* ordered Sn0.75Ge0.25S0.25Se1.75 (#8), 2D slab, 2 layers thick: PET-MAD-S 1.6+D3(BJ) (machine-learned potential) energy of cleavage 0.32 J/m²
* BaNi(SeO3)2 (C2/c): r²SCAN+U EFG V_zz (Ba) -7.38 ×10²¹ V/m², Ba-site field-gradient asymmetry parameter 0.02, magnitude of C_Q(Ba) 42.1 MHz, highest nuclear quadrupole resonance frequency of barium 21.0 MHz, EFG V_zz (Ni) 15.8 ×10²¹ V/m², Ni-site field-gradient asymmetry parameter 0.14
* (01-12) NiMg3Si2O8 surface (#166): r²SCAN+U VBM depth below vacuum 7.63 eV
* amorphous La58Sr42 oxide: r²SCAN+rVV10 (remark: a learned potential made the glass; this method failed its lab check; its conductivities tend to be low) κ_AF(600 K) 0.752 W/m-K
* Mn2MgO3 (#12): PBEsol ⟨d⟩ from the Mn site to its 6 NNs 2.183 Å
* Cu4BaAs2 (#65): r2SCAN spectral extent of optical hyperbolicity 0.00 eV, interband ε_2 averaged over 800–2500 nm 7.9
* Bi2Pd (#64): PET-MAD-S 1.6 (machine-learned potential) volume per atom 25.9 A^3/atom; vs lab value: Bi2Pd (I4/mmm): volume 24.46 Å³/atom (diffraction)
* Bi2SO5 (#8), under 5 GPa: PBEsol+D3 calculated E_g^dir 2.894 eV
* Ni3Fe (I4/mmm), on the lattice of Ni3Al: MS1 net magnetic moment μ 1.29 μ_B/atom; vs lab value: unstrained Ni3Fe (Cu3Au type, Pm-3m): saturation moment per atom 1.2 μB (ordered, approximate)
* NiPt2O6As (#15): HSE06 calculated lowest direct bandgap 0.38 eV
* RuMn3Sb4 (#164): r²SCAN+rVV10 density 7.53 g cm⁻³, E_coh per atom 3.76 eV atom⁻¹, total DOS at the Fermi energy 0.457 per eV per atom
* amorphous 31.2Ga2O3-25In2O3-43.8ZnO (mol%): r²SCAN+rVV10 (remark: a learned potential made the glass) Cahill-Pohl lower limit to the thermal conductivity at 300 K 0.94 W/m-K, high-temperature amorphous limit of thermal conductivity (Cahill–Pohl) 1.1 W/m-K, longitudinal wave velocity 5.12 km/s, shear wave velocity 2.61 km/s